[DFT-r2SCAN] A15 PdTi3: Ti-site V_zz = 4.70 ×10²¹ V/m², η of the EFG at Ti = 0.00, absolute value of the nuclear quadrupole coupling constant of titanium = 28.0 MHz, highest pure quadrupole resonance frequency of titanium = 6.01 MHz, Pd-site V_zz = 0.53 ×10²¹ V/m², η of the EFG at Pd = 0.14
[DFT-r2SCAN] La2Zn (Pnma): heat of formation = -0.24 eV per atom
[DFT-HSE06] Ru4NiCo (P4/mmm): calculated energy gap = 0.00 eV
[DFT-HSE06] Mn2Ca4O7 (Cmce): highest Mn on-site moment magnitude within atom-centered spheres = 3.08 Bohr magnetons
[r²SCAN+U+rVV10] MnNpCl5 (C2/c): net magnetization = 0.14 μB/atom
[DFT-HSE06] BeGeN2 (I-42d), V_Ge defect: charge-state transition level (-3/-4) referenced to the VBM = 3.67 eV, charge-state transition level (-3/-4) under the CBM = 0.79 eV
[r²SCAN+U] MoSnGaO6 (P42nm): Mo spin moment magnitude (with SOC) = 0.57 Bohr magnetons
[r²SCAN+rVV10] lutetium stannate (110)/Cu3VS4(110) stack: closest atomic contact across the interface = 1.87 angstrom
[r²SCAN+rVV10] MoBiS3 (P21): ρ = 5.87 g/cm³, E_compound − E_competing phases = 86 meV atom⁻¹, E_coh = 4.22 eV per atom
[DFT-HSE06] amorphous O45.45Si36.36N18.18, Ti_Si defect, ⟨…⟩ over sites (remark: this method missed its lab check in oxides; a learned potential made the glass; HSE06 spreads holes too much in silica; only 3 of 6 sites gave a value; often inside a band): vertical (Franck–Condon) -1 → -2 transition level above the VBM = 6.45 eV, -1 → -2 charge transition level below the conduction band bottom, atoms fixed in the relaxed structure of charge state -1 = -1.17 eV
[DFT-r2SCAN] bcc Mo, spin polarization neglected: average volume per atom = 15.6 Å3/atom; vs observed: Mo (Im-3m): volume 15.58 Å³/atom (diffraction)
[DFT (LDA)] CS14 (R-3m), pressure: 0.5 GPa (remark: without LO-TO splitting): maximum zone-center phonon frequency (no LO-TO splitting) = 1532 1/cm
[SevenNet-0 (machine-learned potential)] Ag2Zn3Sr (P6/mmm): frequency of the lowest Γ-point optical mode (negative values denote imaginary frequencies) = 51.22 1/cm
[r²SCAN+rVV10 with HSE06 band edges] FeCo(110) contact on tetragonal germanium dioxide (110) (remark: this method failed a lab check: a barrier's change between two metals on one substrate): Φ_Bn = 0.673 eV, Φ_Bp = 3.08 eV
[DFT-r2SCAN] Co4B2H (I-42m) (remark: the magnetic order is undecided): largest local moment = 1.26 Bohr magnetons, magnetisation μ_0M = 0.00 T, spin polarization ratio at the Fermi energy (absolute value) = 0.00 %, magnetic energy difference ΔE = E_other − E_FM (lowest-energy other order) = -2 meV per magnetic atom
[optB88-vdW] Al3Se4 (R-3m): DOS near E_F (about ±0.2 eV) = 0.174 states/eV per atom